DFT results

With DFT (r2SCAN), we obtain for CuLaZr2 (space group P4mm, no. 99) a unscreened plasma energy of free electrons of 3.71 eV, a least unscreened plasma energy over polarisations of 2.60 eV, a lowest plasmon of 12.72 eV, a plasmonic quality −ε1/ε2 at 633 nm of 0.36, a sunlight absorbed by an opaque piece of 35 % and a daylight through a 10 nm film of 23 %.
With DFT (r2SCAN), we obtain for Pd5In2Ge (space group Pbam) a nearest neighbours (Pd–Ge) of 2.51 Å and a nearest neighbours (Pd–In) of 2.72 Å.
Calculations on La2RuSr (space group P-3m1, no. 164) with DFT (r2SCAN) yield an absorption of a small sphere in water (400 to 700 nm) of 19 μm²/μm³ and an absorption of a small sphere in water (700 to 1350 nm) of 6.5 μm²/μm³.
With GW (G0W0@PBE), we obtain for ordered AlAs0.8Sb0.2 (space group R3m, no. 160) a theoretical band gap of 1.3 eV.
With r2SCAN+rVV10 shifted to the HSE06 gap, we obtain for ordered Mg0.4Hg0.2Zn0.4Se (space group I-4m2, no. 119) a refractive index at long wavelengths of 2.43, an electronic permittivity of 5.91, a refractive index at 589 nm of 2.74, a birefringence at long wavelengths of 0.002, a birefringence at 589 nm of 0.071 and an onset of direct absorption at 1 per μm of 1.96 eV.
With hybrid DFT (HSE06), we obtain for CeCoLi2O4 (space group I-42m, no. 121) a theoretical least direct gap of 2.51 eV.
Calculations on Ga4AlInN2As4 (space group P1) with AM05 yield a theoretical band gap of 0.0 eV.
Calculations on Al2MnPo4 (space group I-42m, no. 121) with r2SCAN+rVV10 yield a net magnetic moment of 0.0 μB/atom.
With r2SCAN+rVV10, we obtain for AlHgInSe2Te2 (space group P1, no. 1) an electron density of states mass of 0.15 m_e, an effective density of conduction states at 300 K of 1.5e+18 per cm³, a distance to the next conduction band of 0.68 eV, a hole mass of 0.41 m_e, a hole density of states mass of 0.84 m_e and an effective density of valence states at 300 K of 1.9e+19 per cm³.
Calculations on CsAs3O8 (space group C2/c) with DFT (r2SCAN) yield a rms displacement at 298 K (Cs, a) of 0.150 Å, a rms displacement at 298 K (Cs, b) of 0.160 Å, a rms displacement at 298 K (Cs, c) of 0.136 Å, a rms displacement at 298 K (As, a) of 0.075 Å, a rms displacement at 298 K (As, b) of 0.071 Å and a rms displacement at 298 K (As, c) of 0.070 Å.
Calculations on chalcopyrite ZnSiP2 (space group I-42d) with DFT (r2SCAN) (remark: signs depend on the cell's orientation) yield a piezoelectric stress coefficient (e14) of -0.01 C/m² and a piezoelectric stress coefficient (e36) of -0.10 C/m².
With DFT-PBEsol, we obtain for Sc3Y2Ga2N7 (space group R3m) (+2.4% biaxial strain in the (0001) plane) a theoretical smallest direct gap of 1.202 eV.
With DFT (r2SCAN), we obtain for Ca3AsN (space group Pnma) an electron Frohlich coupling of 1.20, an electron polaron binding of 47 meV, an electron polaron mass of 0.50 m_e, a hole Frohlich coupling of 1.21, a hole polaron binding of 48 meV and a hole polaron mass of 0.53 m_e.
Calculations on AlLi2Pd (space group F-43m, no. 216) with BLYP yield a volume of 15 Å³/atom. As measured, it has a volume of 13.72 Å³/atom (diffraction).
Calculations on La3Ni (space group Pnma, no. 62) with DFT (r2SCAN) yield a colour CIELAB (L*) of 84, a colour CIELAB (a*) of -1, a colour CIELAB (b*) of 3 and a colour CIELAB (C*) of 3.
Calculations on zinc-blende aluminum nitride with PBEsol, with HSE06's band energies yield an acoustic phonons' share of the electrons' resistance, to the nearest 5% of 65 %, a momentum relaxation time of electrons of 120 fs, an electron mobility from full matrix elements, along the best axis of 590 cm²/(V s), a size of the Seebeck coefficient with 10¹⁸ electrons per cm³, by that model of 430 μV/K, an electrons' density-of-states mass on HSE06's bands of 0.77 mₑ and an acoustic phonons' share of the holes' resistance, to the nearest 5% of 80 %.
With hybrid DFT (HSE06), we obtain for Cu3La4MoO12(1 0 0) (space group P21/m, no. 11) (terminated by O over Cu, MoO4 and 2 O, from the bulk band edges) a surface electron affinity of 4.4 eV.
Calculations on Cr2GaNaO8 (space group C2/m, no. 12) (at a temperature of 300 K) with DFT (r2SCAN) yield a median speed (heat carriers along the best direction) of 2.8 km/s and a median lifetime (heat carriers along the best direction) of 3.3 ps.
Calculations on BaCe2NpN5 (space group Immm) with DFT (r2SCAN) yield a formation energy of -1.4 eV/atom.
Calculations on CuIn3La6 (space group Pnnm, no. 58) with DFT (r2SCAN) yield a states at the Fermi level per eV per atom of its element (La 5d) of 0.58, a states at the Fermi level per eV per atom of its element (La 4f) of 0.096, a states at the Fermi level per eV per atom of its element (Cu 3d) of 0.040, a states at the Fermi level per eV per atom of its element (In 5s) of 0.015 and a states at the Fermi level per eV per atom of its element (In 5p) of 0.49.
With DFT (r2SCAN), we obtain for Al3RuSc2 (space group P63/mmc, no. 194) a magnetisation of 0.049 T and a spin polarisation at Fermi level of 20 %.
With DFT (r2SCAN), we obtain for AmO6RaSbSr (space group P-1, no. 2) a mean Bader charge (Ra) of 1.60 e, a mean Bader charge (Sr) of 1.64 e, a mean Bader charge (Am) of 2.05 e, a mean Bader charge (Sb) of 3.00 e and a mean Bader charge (O) of -1.38 e.
With DFT (r2SCAN), we obtain for Al2CuFeRh4 (space group P4/mmm, no. 123) a formation energy of -0.7 eV/atom.
Calculations on ZrNbVN3 (space group P-3m1) with DFT (r2SCAN) yield a density of 7.383 g/cm³, a mean distance to the nearest neighbour of 2.161 Å, a lattice constant a of 2.973 Å, a lattice constant c of 16.29 Å and a mean distance from the V site to its 6 nearest neighbours of 2.116 Å.
With r2SCAN+rVV10, we obtain for Pa2Pb3Se8 (space group C2/m, no. 12) an energy above hull of 74 meV/atom, a cohesive energy of 4.47 eV/atom, a density of 6.97 g/cm³ and a formation energy with spin-orbit coupling of -0.999 eV/atom.
With r2SCAN+rVV10, we obtain for the LaCu2(10-11)/Sn(100) interface a work of separation of 1.95 J/m², a shortest distance across of 2.59 Å and a contact potential of -0.92 eV.
With DFT (r2SCAN), we obtain for La4Au5Ge2 (space group P2/m) a states at Fermi level with spin-orbit coupling of 0.56 per eV per atom.
Calculations on Sr4Te3 (space group R-3m, no. 166) (+2% strain applied along the [11-20] axis) with DFT-PBEsol (remark: without LO-TO splitting) yield a highest zone-center phonon frequency of 147 cm-1.
Calculations on SrCaAg10 (space group Pmmm) with DFT (r2SCAN) yield an absorption of a small sphere in water (400 to 700 nm) of 58 μm²/μm³ and an absorption of a small sphere in water (700 to 1350 nm) of 2.8 μm²/μm³.
With DFT (r2SCAN), we obtain for O15Zr8 (space group Pmm2, no. 25) an electronic permittivity by r2SCAN of 6.16.
With DFT (r2SCAN), we obtain for AlCOSc (space group R-3m, no. 166) a strongest infrared line of 608 cm-1, a strongest infrared line's intensity of 3102 km/mol, a total infrared intensity of 6506 km/mol and a highest polar longitudinal frequency of 785 cm-1.
With HSEsol, we obtain for AlBN2 (space group Pm) (-1.5% biaxial strain in the (100) plane) a theoretical band gap of 2.5 eV.